[HSE] NaCa3Gd4Ti3Ta4NbO28 (space group P1): computed minimum direct band gap = 4.49 eV
[HSE] ordered Ga0.25Al0.75P (space group P-43m): computed minimum direct band gap = 2.31 eV, computed band gap with SOC = 2.28 eV, calculated density = 2.78 g cm⁻³, decomposition energy ΔEd (compound minus competing phases) = 3 meV/atom
[HSE] C3H8ON2 (space group Fdd2): computed minimum direct band gap = 5.89 eV, computed band gap with SOC = 5.87 eV
[HSE] Na2Se2O7 (space group P-1): computed minimum direct band gap = 5.26 eV, computed band gap with SOC = 5.17 eV
[r²SCAN] W2CuTbO8 (space group P-1) (remark: 4f levels left out): computed minimum direct band gap = 1.60 eV, computed band gap with SOC = 1.49 eV, computed lowest direct bandgap including spin-orbit interaction = 1.53 eV
[HSE] IrTe6Cl3 (space group R-3c): computed minimum direct band gap = 2.00 eV, computed band gap with SOC = 1.29 eV, computed lowest direct bandgap including spin-orbit interaction = 1.50 eV
[HSE] Al2Rb3AsSe3 (space group Pnma): computed minimum direct band gap = 2.57 eV, computed band gap with SOC = 2.56 eV
[HSE] BaSrZrSnO6 (space group F-43m): computed minimum direct band gap = 6.02 eV, computed band gap with SOC = 6.01 eV, computed lowest direct bandgap including spin-orbit interaction = 6.01 eV
[HSE] Tl2NiPtO6 (space group C2/m): computed minimum direct band gap = 1.43 eV
[GW (G0W0 from r²SCAN)] Al4C2SeS (space group I-4): computed minimum direct band gap = 2.72 eV, Z factor at the valence band edge = 0.78, QP weight at the CBM = 0.82, computed band gap with SOC = 2.69 eV, computed lowest direct bandgap including spin-orbit interaction = 2.69 eV
[HSE] K3ReO2C4N4 (space group P-1): computed minimum direct band gap = 3.93 eV, computed band gap with SOC = 3.88 eV, computed lowest direct bandgap including spin-orbit interaction = 3.88 eV
[HSE] C6H3N5 (space group P2_1/c): computed minimum direct band gap = 3.89 eV, computed band gap with SOC = 3.83 eV
[GW (G0W0 from r²SCAN)] α-Al2O3 (space group R-3c): computed minimum direct band gap = 9.64 eV, Z factor at the valence band edge = 0.82, QP weight at the CBM = 0.86; vs measured: band gap 9.0 eV
[HSE] UNp2O6 (space group Immm): computed minimum direct band gap = 2.00 eV
[HSE] ZnP (space group Pbca): computed minimum direct band gap = 1.81 eV, computed band gap with SOC = 1.41 eV
[an optimally tuned hybrid] zinc-blende BeS (space group F-43m), on the r2SCAN structure: computed minimum direct band gap = 7.68 eV